First-principles data

At the MS2 level, TiSiO4 in Cmmm shows a theoretical band gap of 1.48 eV.
According to PBE, Mg2Rh2AgCd in P-3m1 has a theoretical band gap of 0.00 eV.
At the LDA level, collapsed tetragonal CaFe2As2 shows a theoretical band gap of 0.00 eV.
At the PBE level, ordered Sn0.125Si0.875 in P-4m2 shows a theoretical band gap of 0.40 eV.
At the PW91 level, rock-salt ScP (pressure: 4 GPa) shows a theoretical band gap of 0.00 eV. When ScP (Fm-3m) at ambient pressure is measured, the band gap is 1.1 eV (p to d gap).
At the PBEsol level, CaPd3Zn2 in P6/mmm shows a theoretical band gap of 0.00 eV.
At the HSE06 level, HgHfCl6 in R-3 shows a theoretical band gap of 3.42 eV.
According to an optimally tuned hybrid with spin-orbit coupling, cadmium thiogallate (CdGa2S4) has a theoretical band gap of 3.86 eV. When CdGa2S4 (I-4) is measured, the band gap is 3.44 eV (single crystal, photoelectric measurements).
At the PBEsol level, YNbO4 in P2_1 shows a theoretical band gap of 2.57 eV. When YNbO4 (C2/c) is measured, the band gap is 4.1 eV.
According to r2SCAN, C40 TiSi2 in P6_222 has a theoretical band gap of 0.00 eV. When TiSi2 (Fddd) is measured, the band gap is 0 eV (a metal, no gap).
At the r²SCANh level, SrCa2Ge2O7 in I4/mmm shows a theoretical band gap of 3.55 eV.
At the DD-r²SCANH with spin-orbit coupling level, TlPb2O2Br in P4/nmm shows a theoretical band gap of 1.72 eV.
At the PBE level, Ta in Im-3m (+1% biaxial strain in the (001) plane) shows a theoretical band gap of 0.00 eV. Experimentally, unstrained Ta (Im-3m) has a band gap of 0 eV (a metal, no gap).
According to HSE06, CsInBr2 in Amm2 has a theoretical band gap of 3.48 eV.
According to HSE06, LiLaAs2 in P2_1/m has a theoretical band gap of 0.00 eV.
According to LDA, A15 Zr3Au has a theoretical band gap of 0.00 eV. As measured, it has a band gap of 0 eV (a metal, no gap).
According to an optimally tuned hybrid, ScHS in P6_3/mmc has a theoretical band gap of 1.88 eV.
According to PBEsol+D3(BJ), cubic K3Sb has a theoretical band gap of 1.19 eV. When K3Sb (Fm-3m) is measured, the band gap is 1.4 eV (cubic, p-type photocathode).
At the GW (G0W0 from r²SCAN) level, beta-ScO(OH) shows a theoretical band gap of 7.29 eV.
At the r²SCAN+rVV10 level, half-Heusler MnPtSb shows a theoretical band gap of 0.00 eV.
At the HSE06 level, Rb2Te5 in C2/m shows a theoretical band gap of 0.83 eV.
At the PBEsol level, half-Heusler MgNiSb shows a theoretical band gap of 0.00 eV.
According to r2SCAN, YOF in I-4m2 has a theoretical band gap of 4.01 eV. In experiments on YOF (R-3m), the band gap is 7.2 eV (powder).
At the HSE06 level, LiNbO3-type MgSiO3 shows a theoretical band gap of 7.50 eV. Measurements on MgSiO3 (enstatite, Pbca) find a band gap of 8.8 eV (300 K, normal-incidence specular reflectance).